Computed values

Compound; Space group; Method; Volume [Å³ per atom]; observed
dicalcium ferrite; Pnma, orthorhombic; revTPSS; 12; volume 12.46 Å³/atom (diffraction)